First-principles data

| compound | space group | system | functional | result | measured |
|---|---|---|---|---|---|
| (001) CrB-type calcium monosilicide surface | Cmcm | terminated by half a plane of CaSi, with CaSi beneath | DFT-r2SCAN | isotropic part of the surface stress tensor (positive for tension) 1.2 N/m | - |
| trigonal Ba3FeNb2O9 | P-3m1 | - | PET-OMat-S (machine-learned potential) | lowest zone-center optical phonon frequency (negative if imaginary) 90.24 cm-1 | - |
| monoclinic V3MoRu | C2/m | - | DFT-r2SCAN | elastic stiffness C11 367 GPa; elastic stiffness C12 173 GPa; elastic stiffness C13 188 GPa; elastic stiffness C22 383 GPa; elastic stiffness C23 183 GPa; elastic stiffness C33 372 GPa | - |
| trigonal LiGaGe2Si5As2 | P31m | temperature: 300 | r2SCAN+rVV10 | lattice thermal conductivity along [001] at 300 K obtained by solving the BTE with r2SCAN force constants 2.13 W/(m K) | - |
| tetragonal Li3PaO4 | I4/mmm | - | DFT-HSE06 | calculated minimum direct band gap 5.23 eV; ρ_calc 6.18 g/cm³; E_compound − E_competing phases -11 meV per atom | - |
| rhombohedral Na4In3NpS8 | R-3m | - | DFT-r2SCAN | shortest In–S distance 2.66 angstrom; shortest Np–S distance 2.79 angstrom; shortest Na–S distance 2.81 angstrom | - |
| Bi25GaO39 | P1 | - | DFT-r2SCAN | effective mass of electrons 0.94 m₀ | - |
| monoclinic K2SnAsH | P21/m | - | DFT-HSE06 | calculated bandgap energy 1.17 eV | - |
| B2 thallium chloride | - | - | BLYP | heat of formation -1.07 eV atom⁻¹ | formation enthalpy -204.1 kJ/mol, or -1.058 eV/atom (298 K) |
| Y12In3Al | P4/mmm | - | DFT-r2SCAN | DOS(EF) 0.72 per eV per atom | - |
| CaBi5 | P-3m1 | - | DFT-r2SCAN | volume per atom 31.0 Å3/atom | - |
| rhombohedral CdIn4P4Se | R3m | Sn on the In site (Sn_In), Wyckoff site 3a, x = 0, y = 0, z = 0.8 | DD-RSH-CAM | charge-state transition level (+1/0) referenced to the VBM 1.34 eV; charge-state transition level (+1/0) under the CBM 0.00 eV | - |
| monoclinic C20H8Cl2N4O4 | P21/c | - | r2SCAN+rVV10 | volume per atom 10.6 Å3/atom | - |
| W2C(010) (Pbcn) deposited on Li3Sb(111) (Fm-3m) | - | - | r2SCAN+rVV10 | minimum atom–atom distance between film and substrate 2.01 angstrom | - |
| orthorhombic TiRuSi | Pnma | +1% [010] uniaxial strain | DFT-r2SCAN | volume per atom 14.5 Å3/atom | unstrained TiRuSi (Ima2): volume 14.16 Å³/atom (diffraction) |
| Mg3Nb2O8 | Cmce | - | DFT-r2SCAN | band gap pressure coefficient -4.1 meV/GPa; calculated bandgap volume deformation potential αV 0.45 eV; calculated logarithmic volume derivative of the minimum direct bandgap -0.85 eV; incompressibility K 111 GPa | - |